Simulation summary

TM run on InGa6As7 [R3m, rhombohedral] finished: calculated minimum vertical band gap = 0.349 eV
GLLB-SC run on Al2BP3 [I-4m2, tetragonal], +2.25% shear deformation between [001] and [110] finished: calculated minimum vertical band gap = 1.829 eV
DSH run on Na3TeF [Pm-3m], +1.5% biaxial strain in the (001) plane, other dimensions held finished: calculated minimum vertical band gap = 3.996 eV
BEEF-vdW run on ZrSnS2Se2 [P-3m1, trigonal] finished: calculated minimum vertical band gap = 0.757 eV
hybrid DFT (HSE06) run on Sc2Te3 [Fddd], +3.6% shear strain between [100] and [001] finished: calculated minimum vertical band gap = 0.687 eV, E_strain = 3.473 meV atom⁻¹, τ = 1.024 GPa
hybrid DFT (HSE06) run on Tl2HgSiSe4 [I-42m], at 0.5 GPa finished: calculated minimum vertical band gap = 1.416 eV
hybrid DFT (HSE06) run on ZnInAsTe [R3m, rhombohedral], (11-20) surface plane, 6.4 Å slab finished: calculated minimum vertical band gap = 1.434 eV
hybrid DFT (HSE06) run on K2SiAs2 [Ibam, orthorhombic] finished: calculated minimum vertical band gap = 2.110 eV
hybrid DFT (HSE06) run on In3AlO6 [R3, rhombohedral] finished: calculated minimum vertical band gap = 3.552 eV
revM11 run on Mg2PtO4 [Pbam, orthorhombic] finished: calculated minimum vertical band gap = 9.902 eV
DFT (r2SCAN) run on wolframite-type InNbO4, at a pressure of 8 GPa finished: calculated minimum vertical band gap = 3.993 eV
DFT (r2SCAN) run on YScAlN3 [P3m1, trigonal], +0.8% strain applied along the [1-100] axis finished: calculated minimum vertical band gap = 1.933 eV
WC run on MgCdSe2 [P-4m2, tetragonal] finished: calculated minimum vertical band gap = 1.335 eV
DFT (r2SCAN) run on cubic antiperovskite Mg3NSb, at a pressure of 10 GPa finished: calculated minimum vertical band gap = 1.236 eV [measured: Mg3NSb (Pm-3m): smallest direct gap = 1.3 eV (film, 295 K, optical absorption onset)]
hybrid DFT (HSE06) run on MgMoN2 [P63/mmc, hexagonal], biaxial ε_∥ = +2.4%, (11-20) plane finished: calculated minimum vertical band gap = 2.302 eV
HLE17 run on BP [P63/mmc, hexagonal], biaxial ε_∥ = -1.5%, (0001) plane finished: calculated minimum vertical band gap = 1.241 eV [measured: BP (F-43m): smallest direct gap = 4.25 eV (film, photo- and electroreflectance)]
hybrid DFT (HSE06) run on Rb3InH6 [Fm-3m, cubic] finished: calculated minimum vertical band gap = 3.280 eV
PBE0 run on CuAlSe2 [R3m, rhombohedral] finished: calculated minimum vertical band gap = 0.856 eV [measured: CuAlSe2 (chalcopyrite, I-42d): band gap = 2.67 eV]
hybrid DFT (HSE06) run on RaAgPoF [P4/nmm] finished: calculated minimum vertical band gap = 1.304 eV
hybrid DFT (HSE06) run on RbCdInCl6 [P312], (11-20) surface, 13.3 Å film finished: calculated minimum vertical band gap = 4.666 eV
r²SCANh run on MgTiO3 [C2/m, monoclinic], constrained to the MgSiO3 lattice finished: calculated minimum vertical band gap = 5.240 eV [measured: unstrained MgTiO3 (geikielite, R-3): band gap = 3.7 eV]
hybrid DFT (HSE06) run on Na5H3F2 [C2/m, monoclinic] finished: calculated minimum vertical band gap = 6.021 eV, hole effective mass m_h* harmonically averaged over directions = 1.586 m₀
hybrid DFT (HSE06) run on PtZnC4N4 [P42/mcm, tetragonal], at a pressure of 3 GPa finished: calculated minimum vertical band gap = 5.065 eV
hybrid DFT (HSE06) run on ZnTe, +3% shear deformation between [001] and [110] finished: calculated minimum vertical band gap = 2.126 eV [measured: unstrained ZnTe (F-43m): band gap = 2.26 eV (298 K)]